First-principles data

FeNb2O6 [P42/mnm] was studied in r2SCAN+U, where its net magnetic moment μ equals 0.00 μB per atom.
ZnAl2SnO6 (zinc aluminum tin oxide) [R3] was studied in mBEEF, where its calculated largest energy gap near the Fermi level equals 3.487 eV and its calculated occupied-unoccupied gap equals 3.487 eV.
Within r2SCAN+rVV10, A15 Nb3Pt [Pm-3n] (no spin) is found to have a ρ of 11.48 g/cm^3, a cohesive energy Ec of 7.06 eV per atom and a Fermi-level density of states of 1.335 per eV per atom. In the lab, Nb3Pt (Pm-3n) shows a density of 11.5 g/cm³.
Within r2SCAN, Sc4NiZnGa2 [R-3m] is found to have a plasma frequency of 3.29 eV, a Fermi velocity vF (rms) of 4.00 ×10⁵ m/s, a product of resistivity and mean free path of 19.3 ×10⁻¹⁶ Ω m², a smallest principal plasma frequency of 3.22 eV, a largest intraband plasma frequency of 3.42 eV and a ρλ product along the best axis of 18.1 ×10⁻¹⁶ Ω m².
Within r2SCAN, YTa3N6 (yttrium tantalum nitride) [P2_1/m] is found to have an average Bader volume of Y of 12.2 Å^3, an average Bader volume of Ta of 9.6 Å^3 and an average Bader volume of N of 12.1 Å^3.
Within r2SCAN with HSE06 band edges, a Se vacancy (V_Se) in Cu2GaAlSe2S2 [C2] (in the growth regime where the defect forms most readily) is found to have a defect formation energy with EF halfway between the VBM and CBM of 2.12 eV.
Sr2Pt3ZnSi4 (strontium platinum zinc silicide) [P-4m2] was studied in r2SCAN, where its density of states at the Fermi energy including spin-orbit interaction equals 0.36 per eV per atom.
Within r2SCAN, Mg2Co3CrS8 (magnesium cobalt chromium sulfide) [R-3m] is found to have a bulk-to-shear modulus ratio of 2.37, a longitudinal acoustic velocity of 6.51 km s⁻¹, a transverse sound velocity of 3.39 km s⁻¹, an average sound speed v_avg of 3.79 km s⁻¹, a Debye temperature TD of 437 K and a glass limit of κ_lat of 1.1 W m-1 K-1.
the Ca-Mn-Bi compound CaMn2Bi2 [P-3m1] was studied in r2SCAN+rVV10, where its cv at 298 K equals 0.213 J/(g K).
Within PBEsol, Al substituting for V (9-fold site) in SrV3O7 [Pmmn] (1 in 12) is found to have a ΔE_sub of -0.73 eV.
Within r2SCAN+U, Fe2P2O7·2H2O [P2_1/c] is found to have a mean atomic volume of 9.9 A^3/atom. Measurements on it find a volume of 9.85 Å³/atom (297 K, diffraction).
Hf2SiP3 [P-4m2] was studied in PBEsol, where its ρ0 × λ (∥ c) equals 73.16 10⁻¹⁶ Ω m².
Within r2SCAN, Al on Hf's site next to Sc on Hf's site in HfZrO4 [Pc] (an ordered alloy) (remark: the host may rearrange around Al_Hf–Sc_Hf(+1); the host may rearrange around Al_Hf–Sc_Hf(0)) is found to have a (1+/0) donor level above the valence band of -0.04 eV.
Within HSE06, Zn3H2Cl4 [Fdd2] is found to have a mean atomic volume of 23.8 A^3/atom.
Within r2SCAN, AuSbO4 [C2/c] is found to have a nearest-neighbour Sb–O distance of 1.92 Å and a nearest-neighbour Au–O distance of 1.99 Å.
Within HSE06, MgAlVS4 (magnesium aluminum vanadium sulfide) [Imma] is found to have a calculated E_gap of 1.69 eV.
a cubic ThTe(110)/cubic Mg2Ge(111) stack was studied in r2SCAN+rVV10, where its minimum distance across the interface d_min equals 2.76 Å and its interfacial dipole shift equals -0.288 eV.
Within r2SCAN, an excess electron self-trapped as a small polaron in Ca4GeN4 [P2_1/c] (remark: no self-trapped carrier was found) is found to have a self-trapping energy EST of 0.00 eV.
La3Ru2Ga7 [Cmmm] was studied in r2SCAN, where its ΔHf equals -0.59 eV per atom.
In2(CN2)3 (10-11) [R-3c] (top layer CN2, then InN) was studied in r2SCAN, where its surface formation energy equals 0.67 J/m2.
the Sr-Ni-Ag compound Sr2NiAg [P6_3/mmc] (lattice fixed to that of Sr2NiCu) was studied in PBEsol, where its bulk modulus B equals 40 GPa.
the Sc-Mg-Ru-Ga compound ScMgRu4Ga2 [P4/mmm] was studied in r2SCAN, where its ΔHf equals -0.28 eV per atom.
AuGeP [R3m] was studied in r2SCAN+rVV10, where its bulk modulus B equals 81 GPa.
TlAg2TcCl8 (thallium silver technetium chloride) [P-1] was studied in r2SCAN+rVV10, where its ΔHf equals -0.90 eV per atom.